Calculated properties

DFT-HSE06 run on zinc-blende AlAs (space group F-43m) finished: polycrystalline shear modulus G = 44.6 GPa, Young's modulus (isotropic average) = 112 GPa, orientation-averaged Poisson's ratio = 0.253, c11 = 116 GPa, c12 = 55.1 GPa, c13 = 55.1 GPa; vs measured: shear modulus = 44 GPa, Young's modulus = 116 GPa, Poisson's ratio = 0.27, C11 = 119.9 GPa (zincblende), C12 = 57 GPa
revTPSS run on Al (space group Fm-3m) finished: polycrystalline shear modulus G = 36.5 GPa, Young's modulus (isotropic average) = 96.2 GPa, orientation-averaged Poisson's ratio = 0.316, c11 = 128 GPa, c12 = 66.9 GPa, c13 = 66.9 GPa; vs measured: shear modulus = 26.1 GPa (293 K), Young's modulus = 72 GPa (fcc, 298 K), Poisson's ratio = 0.34 (face-centered cubic), C11 = 106.75 GPa (single crystal, 298 K), C12 = 62.2 GPa (cubic, single crystal)
SCAN run on Bi₂Ge₃O₉ (space group P6₃/m) finished: polycrystalline shear modulus G = 34.2 GPa, Young's modulus (isotropic average) = 84.1 GPa, orientation-averaged Poisson's ratio = 0.229, c11 = 111 GPa, c12 = 21.5 GPa, c13 = 32.5 GPa
revPBE+D3 run on orthorhombic HfO₃Pb (space group Pbam) finished: polycrystalline shear modulus G = 74.7 GPa, Young's modulus (isotropic average) = 188 GPa, orientation-averaged Poisson's ratio = 0.256, c11 = 205 GPa, c12 = 85.8 GPa, c13 = 56.8 GPa
DFT-PBEsol run on Ca2MgSi2O7 (space group P-421m) finished: polycrystalline shear modulus G = 34.6 GPa, Young's modulus (isotropic average) = 92.3 GPa, orientation-averaged Poisson's ratio = 0.332, c11 = 144 GPa, c12 = 89.2 GPa, c13 = 51.4 GPa; vs measured: C11 = 175 GPa (295 K, piezoelectric resonance), C13 = 66 GPa (295 K, piezoelectric resonance)
r²SCAN+U run on kagome-staircase Ni₃O₈V₂ finished: polycrystalline shear modulus G = 70.7 GPa, Young's modulus (isotropic average) = 182 GPa, orientation-averaged Poisson's ratio = 0.287, c11 = 227 GPa, c12 = 94.2 GPa, c13 = 92.0 GPa
LAK run on CaMgO₄Si olivine finished: polycrystalline shear modulus G = 60.9 GPa, Young's modulus (isotropic average) = 155 GPa, orientation-averaged Poisson's ratio = 0.272, c11 = 161 GPa, c12 = 81.5 GPa, c13 = 62.5 GPa; vs measured: shear modulus = 55.2 GPa (monticellite (olivine), single crystal, 298 K, isotropic average)
PBE+D3 run on delafossite CoO₂Pd (space group R-3m) finished: polycrystalline shear modulus G = 87.8 GPa, Young's modulus (isotropic average) = 232 GPa, orientation-averaged Poisson's ratio = 0.320, c11 = 321 GPa, c12 = 125 GPa, c13 = 140 GPa
B3LYP run on calcite-type CCdO₃ finished: polycrystalline shear modulus G = 34.8 GPa, Young's modulus (isotropic average) = 93.1 GPa, orientation-averaged Poisson's ratio = 0.337, c11 = 176 GPa, c12 = 88.1 GPa, c13 = 69.0 GPa
PBE+D3 run on FLi (space group Fm-3m) finished: polycrystalline shear modulus G = 54.6 GPa, Young's modulus (isotropic average) = 132 GPa, orientation-averaged Poisson's ratio = 0.206, c11 = 132 GPa, c12 = 46.0 GPa, c13 = 46.0 GPa; vs measured: shear modulus = 48 GPa (cubic, 293 K, polycrystal average from single-crystal data), Young's modulus = 116 GPa (cubic, polycrystal, 293 K), Poisson's ratio = 0.225, C11 = 111.2 GPa (300 K), C12 = 47.7 GPa (NaCl structure)
DFT-PBEsol run on α-NbO2 (space group I41/a) finished: polycrystalline shear modulus G = 83.2 GPa, Young's modulus (isotropic average) = 223 GPa, orientation-averaged Poisson's ratio = 0.337, c11 = 361 GPa, c12 = 112 GPa, c13 = 181 GPa; vs measured: shear modulus = 97.19 GPa (tetragonal, 296 K, Hill average from single-crystal constants, ultrasonic pulse), Poisson's ratio = 0.319 (tetragonal, 296 K, Hill average from single-crystal constants, ultrasonic pulse), C11 = 433 GPa (low-temperature phase (distorted rutile), at low temperature), C12 = 93 GPa (295 K, ultrasonic velocities), C13 = 171 GPa (low-temperature phase (distorted rutile), at low temperature)
HSEsol run on face-centered cubic Au finished: polycrystalline shear modulus G = 26.9 GPa, Young's modulus (isotropic average) = 76.8 GPa, orientation-averaged Poisson's ratio = 0.426, c11 = 191 GPa, c12 = 163 GPa, c13 = 163 GPa; vs measured: shear modulus = 27 GPa, Young's modulus = 79 GPa (annealed), Poisson's ratio = 0.44 (fcc), C11 = 186 GPa (fcc, single crystal, 298 K), C12 = 163.8 GPa (single crystal)
DFT-HSE06 run on wolframite InTaO4 (space group P2/c) finished: polycrystalline shear modulus G = 77.5 GPa, Young's modulus (isotropic average) = 205 GPa, orientation-averaged Poisson's ratio = 0.322, c11 = 277 GPa, c12 = 157 GPa, c13 = 158 GPa
optB88-vdW run on alpha-MoSi₂ (space group I4/mmm) finished: polycrystalline shear modulus G = 171 GPa, Young's modulus (isotropic average) = 396 GPa, orientation-averaged Poisson's ratio = 0.160, c11 = 378 GPa, c12 = 101 GPa, c13 = 81.8 GPa; vs measured: shear modulus = 164.8 GPa (tetragonal, sample density 5.991 g/cm3, about 96% dense), Young's modulus = 405 GPa (ceramic, sintered, approximately 5% porosity), Poisson's ratio = 0.17 (298 K, approximate value), C11 = 410 GPa (C11b, single crystal, 0 K values), C12 = 104.2 GPa, C13 = 87.5 GPa (C11b, single crystal, 0 K values)
PBE0 run on InO₄V (space group Cmcm) finished: polycrystalline shear modulus G = 46.5 GPa, Young's modulus (isotropic average) = 119 GPa, orientation-averaged Poisson's ratio = 0.281, c11 = 220 GPa, c12 = 71.8 GPa, c13 = 77.2 GPa
DFT-HSE06 run on RbCaF3 (space group Pm-3m) finished: polycrystalline shear modulus G = 28.1 GPa, Young's modulus (isotropic average) = 71.1 GPa, orientation-averaged Poisson's ratio = 0.266, c11 = 108 GPa, c12 = 21.8 GPa, c13 = 21.8 GPa; vs measured: shear modulus = 27.28 GPa (cubic perovskite, 298 K, Hill average of measured single-crystal elastic constants, ultrasonic pulse), Poisson's ratio = 0.27 (perovskite, 298 K, Hill average of measured single-crystal constants, ultrasonic pulse)
HSE06+D3 run on Ca₂N (space group R-3m) finished: polycrystalline shear modulus G = 18.4 GPa, Young's modulus (isotropic average) = 47.9 GPa, orientation-averaged Poisson's ratio = 0.304, c11 = 115 GPa, c12 = 30.7 GPa, c13 = 6.8 GPa
DFT-HSE06 run on C-type O₃Y₂ finished: polycrystalline shear modulus G = 68.2 GPa, Young's modulus (isotropic average) = 177 GPa, orientation-averaged Poisson's ratio = 0.301, c11 = 226 GPa, c12 = 111 GPa, c13 = 111 GPa; vs measured: shear modulus = 65.5 GPa (cubic, polycrystal, 298 K, resonance), Young's modulus = 174 GPa (ceramic), Poisson's ratio = 0.296 (ceramic, dynamic elastic sphere resonance), C11 = 223.6 GPa (single crystal, 295 K, Brillouin spectroscopy), C12 = 112.4 GPa (single crystal, 295 K, Brillouin spectroscopy)
vdW-DF3-opt2 run on bct In finished: polycrystalline shear modulus G = 7.37 GPa, Young's modulus (isotropic average) = 20.8 GPa, orientation-averaged Poisson's ratio = 0.410, c11 = 64.8 GPa, c12 = 22.3 GPa, c13 = 32.8 GPa; vs measured: shear modulus = 3.68 GPa (A6), Young's modulus = 10.49 GPa (polycrystal, 298 K), Poisson's ratio = 0.45 (tetragonal), C11 = 44.5 GPa (single crystal, 293 K), C12 = 39.5 GPa (single crystal, 293 K), C13 = 41.51 GPa (tetragonal, single crystal, 300 K, adiabatic)
DFT-r2SCAN run on tetragonal TlInSe2 (space group I4/mcm) finished: polycrystalline shear modulus G = 14.0 GPa, Young's modulus (isotropic average) = 36.1 GPa, orientation-averaged Poisson's ratio = 0.285, c11 = 42.9 GPa, c12 = 16.9 GPa, c13 = 15.0 GPa; vs measured: C11 = 42.11 GPa (single crystal, ultrasonic pulse-echo overlap), C12 = 12.59 GPa (single crystal, ultrasonic pulse-echo overlap), C13 = 8.93 GPa (single crystal, ultrasonic pulse-echo overlap)
revPBE run on wurtzite InN (space group P6₃mc) finished: polycrystalline shear modulus G = 52.8 GPa, Young's modulus (isotropic average) = 137 GPa, orientation-averaged Poisson's ratio = 0.300, c11 = 192 GPa, c12 = 85.8 GPa, c13 = 69.7 GPa; vs measured: C12 = 104 GPa (wurtzite, 300 K); InN (P63mc): C11 = 225 GPa (film, grazing-incidence inelastic x-ray scattering), C13 = 108 GPa (film, grazing-incidence inelastic x-ray scattering)
rev-vdW-DF2 run on monoclinic InNbO₄ finished: polycrystalline shear modulus G = 63.3 GPa, Young's modulus (isotropic average) = 169 GPa, orientation-averaged Poisson's ratio = 0.332, c11 = 243 GPa, c12 = 141 GPa, c13 = 140 GPa
DFT-PBEsol run on CNb₂Sn MAX phase finished: polycrystalline shear modulus G = 89.2 GPa, Young's modulus (isotropic average) = 229 GPa, orientation-averaged Poisson's ratio = 0.285, c11 = 280 GPa, c12 = 108 GPa, c13 = 137 GPa; vs measured: Young's modulus = 216 GPa (211 MAX phase)
DFT-HSE06 run on B₆Eu (space group Pm-3m) finished: polycrystalline shear modulus G = 116 GPa, Young's modulus (isotropic average) = 279 GPa, orientation-averaged Poisson's ratio = 0.199, c11 = 446 GPa, c12 = 9.0 GPa, c13 = 9.0 GPa; vs measured: C11 = 415 GPa (single crystal, 200 K, ultrasonic), C12 = 42 GPa (single crystal, 200 K, ultrasonic)
AM05 run on GGG (Ga₅Gd₃O₁₂) finished: polycrystalline shear modulus G = 80.5 GPa, Young's modulus (isotropic average) = 207 GPa, orientation-averaged Poisson's ratio = 0.287, c11 = 263 GPa, c12 = 112 GPa, c13 = 112 GPa; vs measured: shear modulus = 88.25 GPa (garnet, single crystal, 298 K, Hill average of single-crystal constants, adiabatic, ultrasonic pulse), Young's modulus = 226.2 GPa (garnet, 298 K, Hill average of single-crystal stiffnesses), Poisson's ratio = 0.28 (garnet, single crystal), C11 = 285.7 GPa (garnet, single crystal, 293 K, sample labelled [100]), C12 = 114 GPa (garnet, single crystal, 298 K)
revPBE run on cubic perovskite Cl₃CsPb finished: polycrystalline shear modulus G = 8.75 GPa, Young's modulus (isotropic average) = 22.7 GPa, orientation-averaged Poisson's ratio = 0.297, c11 = 40.4 GPa, c12 = 7.7 GPa, c13 = 7.7 GPa; vs measured: shear modulus = 5.67 GPa (cubic perovskite, 323 K, Hill average of single-crystal constants, pulse ultrasonic elastic constants), Poisson's ratio = 0.373 (cubic perovskite, 323 K, Hill average of single-crystal constants, pulse ultrasonic elastic constants)